DFT results

PBEsol gives NbC (space group P6_3/mmc) a volume of 11.0 Å³ per atom. In experiments on NbC (Fm-3m), the volume is 11.16 Å³/atom (diffraction).
r2SCAN gives Tb2Si2O7 (space group P-1) a volume of 12.0 Å³ per atom. When it is measured, the volume is 12.14 Å³/atom (diffraction).
rev-vdW-DF2 gives V5Ge3 (space group I4/mcm) a volume of 13.6 Å³ per atom. In the lab, V5Ge3 (P63/mcm) shows a volume of 14.23 Å³/atom (diffraction).
r²SCAN+U predicts that RbPu4O12 (space group P-1) has a volume of 17.9 Å³ per atom.
WC predicts that B2NP (space group R3m) ((10-10) biaxial strain, ε = +1.5%) has a volume of 9.1 Å³ per atom.
BEEF-vdW predicts that Cu2Au3Sn (space group Cmmm) has a volume of 17.6 Å³ per atom.
r2SCAN predicts that ScMgB (space group P-3m1) has a volume of 16.7 Å³ per atom.
MS-PBEl gives A15 V3Au (space group Pm-3n) (+1.5% biaxial strain in the (111) plane) a volume of 14.3 Å³ per atom. Measurements on unstrained V3Au (Pm-3m) find a volume of 15.57 Å³/atom (diffraction).
MACE-MPA-0 (machine-learned potential) predicts that InMn2Rh3 (space group P4/mmm) (uniaxial strain ∥ [001]: +0.8%) has a volume of 15.1 Å³ per atom.
PET-OMat-S (machine-learned potential) predicts that Pt6ZnSb (space group P4/mmm) has a volume of 16.0 Å³ per atom.
r2SCAN gives SrCa5O6 (space group C2/m) ((001) biaxial strain, ε = -0.5%) a volume of 14.2 Å³ per atom.
r2SCAN predicts that CaAu6Ga4 (space group P-6) has a volume of 20.0 Å³ per atom.
r2SCAN gives SrPdPuS3 (space group P2_1/m) a volume of 23.5 Å³ per atom.
PBEsol gives ThSiO4 (space group I41/amd) a volume of 13.4 Å³ per atom. In experiments on ThSiO4 (I41/amd), the volume is 13.39 Å³/atom (diffraction).
r²SCAN+rVV10 predicts that CsRb2YBr6 (space group P2_1/c) has a volume of 39.2 Å³ per atom.
r2SCAN gives GdRhIn (space group P-62m) a volume of 21.5 Å³ per atom. In the lab, it shows a volume of 21.29 Å³/atom (diffraction).
r²SCAN+rVV10 gives K3La2DyTe6 (space group C2/m) a volume of 37.2 Å³ per atom.
r2SCAN gives CoNi3 (space group I4/mmm) a volume of 10.6 Å³ per atom.
r2SCAN predicts that Rb2Zn(SeO4)2·6H2O (space group P21/c) has a volume of 11.6 Å³ per atom. Measurements on Rb2Zn(SeO4)2·6H2O (P21/c) find a volume of 11.69 Å³/atom (293 K, diffraction).
r2SCAN gives PdCu5Ga2 (space group Pbam) a volume of 12.6 Å³ per atom.
r2SCAN predicts that Ti3VC2P2 (space group P-3m1) (uniaxial strain ∥ [0001]: +2.4%) has a volume of 12.3 Å³ per atom.
r2SCAN gives YScAu4 (space group P4/mmm) a volume of 19.6 Å³ per atom.
r2SCAN predicts that Pt4Zn3Al (space group I4/mmm) has a volume of 14.2 Å³ per atom.
PET-OMAD-S (machine-learned potential) gives Ca3CuAl3Sn2 (space group P-62m) a volume of 22.0 Å³ per atom.
r2SCAN gives MgAl2SiN4 (space group Pc) a volume of 10.5 Å³ per atom.
PBEsol gives Nb3FeCu (space group Fmmm) ((001) biaxial strain, ε = -1.5%) a volume of 15.4 Å³ per atom.
r2SCAN gives Ni2Zn3Ge (space group Fd-3m) a volume of 13.0 Å³ per atom.
r²SCAN+rVV10 predicts that C3H6AuIN2S (space group P21/c) has a volume of 12.8 Å³ per atom. Experiment gives it a volume of 13.27 Å³/atom (173 K, diffraction).
LDA gives TiRh4 (space group I4/mmm) a volume of 13.5 Å³ per atom.
r2SCAN predicts that Lu2NiB3C3Bi (space group R3) has a volume of 14.6 Å³ per atom.
r²SCAN+rVV10 gives NiTe2Se2 (space group C2/m) a volume of 25.3 Å³ per atom.
r2SCAN gives Ti9S2 (space group I41/amd) a volume of 16.1 Å³ per atom.